DFT results

When ZnAlON (Pmc21) is calculated with HSE06 hybrid DFT, the ε_inf is 3.97, the refractive index is 1.99, the birefringence is 0.063, the R (below Eg) is 0.110 and the electronic dipole polarizability is 5.23 Å³ per formula unit.
When GeO2 (Pna21, No. 33) is calculated with r2SCAN meta-GGA, the ε_inf is 2.69, the ionic permittivity is 2.39, the refractive index is 1.64, the birefringence is 0.011, the R (below Eg) is 0.059 and the electronic dipole polarizability is 3.97 Å³ per formula unit. Measurements on GeO2 (P42/mnm) find an electronic permittivity of 4.4 (along c). Measurements on GeO2 (hexagonal, P3121) find a size of the birefringence of 0.04. Measurements on GeO2 (quartz, P3121) find a refractive index of 1.735.
We ran HSE06 hybrid DFT on Cs2B12Br12 (R-3, No. 148) and found that its ε_inf is 3.13, its refractive index is 1.77, its birefringence is 0.024, its R (below Eg) is 0.077 and its electronic dipole polarizability is 61.3 Å³ per formula unit.
We ran HSE06 hybrid DFT on Se (C2221) and found that its ε_inf is 7.07, its refractive index is 2.66, its birefringence is 0.526, its R (below Eg) is 0.206 and its electronic dipole polarizability is 4.67 Å³ per formula unit. When Se (amorphous) is measured, the refractive index is 2.5 (298 K, zero-frequency limit, electronic part only). When Se (trigonal, P3121) is measured, the size of the birefringence is 1.04. When Se (α-monoclinic, P21/c) is measured, the electronic permittivity is 6.1.
When Ag3PO4 (Pmn21) is calculated with r2SCAN meta-GGA, the ε_inf is 4.03, the ionic permittivity is 6.43, the refractive index is 2.01, the birefringence is 0.040, the R (below Eg) is 0.112 and the electronic dipole polarizability is 13.5 Å³ per formula unit. In experiments on Ag3PO4 (cubic H2_1, P-43n), the refractive index is 1.975 (at 589 nm).
We ran HSE06 hybrid DFT on SrAlB3O7 (Cmme) and found that its ε_inf is 2.96, its refractive index is 1.72, its birefringence is 0.010, its R (below Eg) is 0.070 and its electronic dipole polarizability is 9.98 Å³ per formula unit.
When LiBr·H2O (Cmcm) is calculated with r2SCAN meta-GGA, the ε_inf is 2.80, the ionic permittivity is 6.18, the refractive index is 1.67, the birefringence is 0.025, the R (below Eg) is 0.063 and the electronic dipole polarizability is 5.67 Å³ per formula unit.
We ran HSE06 hybrid DFT on Sr2Ca2Sb2S (I4/mmm) and found that its ε_inf is 7.74, its refractive index is 2.78, its birefringence is 0.107, its R (below Eg) is 0.222 and its electronic dipole polarizability is 37.7 Å³ per formula unit.
When Hf3N4 (C2/m) is calculated with HSE06 hybrid DFT, the ε_inf is 7.68, the refractive index is 2.77, the birefringence is 0.255, the R (below Eg) is 0.221 and the electronic dipole polarizability is 15.1 Å³ per formula unit.
When Na2Ge(OH)6 (P-3, No. 147) is calculated with r2SCAN meta-GGA, the ε_inf is 2.47.
When tetragonal LaVO4 (I41/amd, No. 141) is calculated with r2SCAN meta-GGA, the ε_inf is 3.91, the ionic permittivity is 8.05, the refractive index is 1.98, the birefringence is 0.207, the R (below Eg) is 0.108 and the electronic dipole polarizability is 10.7 Å³ per formula unit.
We ran r2SCAN meta-GGA on P2SeO7 (Pa-3, No. 205) (remark: has imaginary modes) and found that its ε_inf is 3.63, its refractive index is 1.90, its birefringence is 0.000, its R (below Eg) is 0.097, its electronic dipole polarizability is 15.1 Å³ per formula unit and its ωLO,max is 1218 cm⁻¹.
When CaSi(PO4)2 (C2/m, No. 12) is calculated with r2SCAN meta-GGA, the ε_inf is 2.75, the refractive index is 1.66, the birefringence is 0.014, the R (below Eg) is 0.062, the electronic dipole polarizability is 11.6 Å³ per formula unit and the ωLO,max is 1269 cm⁻¹.
When CuMnO3 (P-1, No. 2) is calculated with PBEsol+U, the ε_inf is 9.20, the ionic permittivity is 6.56, the refractive index is 3.03, the birefringence is 0.265, the R (below Eg) is 0.254 and the electronic dipole polarizability is 8.51 Å³ per formula unit.
When MgIn2Te4 (P-42m, No. 111) is calculated with r2SCAN and r2SCAN+rVV10, the ε_inf is 7.68, the ionic permittivity is 2.89, the refractive index is 2.77, the birefringence is 0.048, the R (below Eg) is 0.221 and the electronic dipole polarizability is 40.5 Å³ per formula unit.
When Na6P4O10·4H2O (P-1, No. 2) is calculated with HSE06 hybrid DFT, the ε_inf is 2.37, the refractive index is 1.54, the birefringence is 0.090, the R (below Eg) is 0.045 and the electronic dipole polarizability is 26.8 Å³ per formula unit.
When Ca2MgTeO6 (C2/m) is calculated with HSE06 hybrid DFT, the ε_inf is 3.32, the refractive index is 1.82, the birefringence is 0.019, the R (below Eg) is 0.085 and the electronic dipole polarizability is 12.2 Å³ per formula unit.
When orthorhombic NdCrO3 is calculated with r2SCAN+U and HSE06, the ε_inf is 4.82, the ionic permittivity is 12.4, the refractive index is 2.20, the birefringence is 0.022, the R (below Eg) is 0.140 and the electronic dipole polarizability is 7.72 Å³ per formula unit.
When ZrSb(PO4)3 (R3c) is calculated with HSE06 hybrid DFT, the ε_inf is 2.67, the refractive index is 1.64, the birefringence is 0.024, the R (below Eg) is 0.058 and the electronic dipole polarizability is 20.9 Å³ per formula unit.
When AgAuF4 (Fddd, No. 70) is calculated with HSE06 hybrid DFT, the ε_inf is 2.87, the refractive index is 1.69, the birefringence is 0.285, the R (below Eg) is 0.066 and the electronic dipole polarizability is 8.27 Å³ per formula unit.
We ran r2SCAN+U and HSE06 on CaMn2(P2O7)2 (P1, No. 1) and found that its ε_inf is 3.04, its ionic permittivity is 4.48, its refractive index is 1.74, its birefringence is 0.175, its R (below Eg) is 0.074 and its electronic dipole polarizability is 24.6 Å³ per formula unit.
We ran r2SCAN meta-GGA on Ba2CaC6O6N6 (R-3, No. 148) and found that its ε_inf is 3.20, its ionic permittivity is 5.04, its refractive index is 1.79, its birefringence is 0.310, its R (below Eg) is 0.080 and its electronic dipole polarizability is 26.2 Å³ per formula unit.
When CoSnF4 (P-1, No. 2) is calculated with HSE06 hybrid DFT, the ε_inf is 3.05, the refractive index is 1.75, the birefringence is 0.091, the R (below Eg) is 0.074 and the electronic dipole polarizability is 8.03 Å³ per formula unit.
We ran r2SCAN meta-GGA on Ba4LaTiNb3O15 (P3m1) (remark: has imaginary modes) and found that its ε_inf is 4.91, its refractive index is 2.21, its birefringence is 0.146, its R (below Eg) is 0.143, its electronic dipole polarizability is 45.0 Å³ per formula unit and its ωLO,max is 856 cm⁻¹.
When K3NaSn3Se8 (P4/nbm) is calculated with r2SCAN and r2SCAN+rVV10, the ε_inf is 5.22, the ionic permittivity is 3.32, the refractive index is 2.28, the birefringence is 0.193, the R (below Eg) is 0.153 and the electronic dipole polarizability is 62.8 Å³ per formula unit.
When NaAlI4 (Pnma, No. 62) is calculated with HSE06 hybrid DFT, the ε_inf is 3.35, the refractive index is 1.83, the birefringence is 0.017, the R (below Eg) is 0.086 and the electronic dipole polarizability is 24.9 Å³ per formula unit.
We ran r2SCAN meta-GGA on HfSn(PO4)2 (C2/m, No. 12) (remark: has imaginary modes) and found that its ε_inf is 3.41, its refractive index is 1.85, its birefringence is 0.085, its R (below Eg) is 0.088, its electronic dipole polarizability is 17.7 Å³ per formula unit and its ωLO,max is 1178 cm⁻¹.
We ran HSE06 hybrid DFT on CsMnBr3 (P63/mmc, No. 194) and found that its ε_inf is 3.25, its refractive index is 1.80, its birefringence is 0.050, its R (below Eg) is 0.082 and its electronic dipole polarizability is 16.3 Å³ per formula unit.
We ran r2SCAN+U and HSE06 on Sr2TaMoO6 (I4/m, No. 87) (remark: has imaginary modes) and found that its ε_inf is 5.06, its refractive index is 2.25, its birefringence is 0.088, its R (below Eg) is 0.148, its electronic dipole polarizability is 18.0 Å³ per formula unit and its ωLO,max is 748 cm⁻¹.
We ran HSE06 hybrid DFT on Ba2Ti7O16 (R-3, No. 148) and found that its ε_inf is 5.75, its refractive index is 2.40, its birefringence is 0.100, its R (below Eg) is 0.169 and its electronic dipole polarizability is 40.8 Å³ per formula unit.
We ran r2SCAN meta-GGA on Ca3AlN3 (P21/c, No. 14) and found that its ε_inf is 5.27, its ionic permittivity is 12.3, its refractive index is 2.30, its birefringence is 0.040, its R (below Eg) is 0.155 and its electronic dipole polarizability is 14.3 Å³ per formula unit.
When MgAgAs-type ErNiSb is calculated with r2SCAN meta-GGA, the ε_inf is 16.6, the ionic permittivity is 2.97, the refractive index is 4.07, the birefringence is 0.000, the R (below Eg) is 0.367 and the electronic dipole polarizability is 12.3 Å³ per formula unit.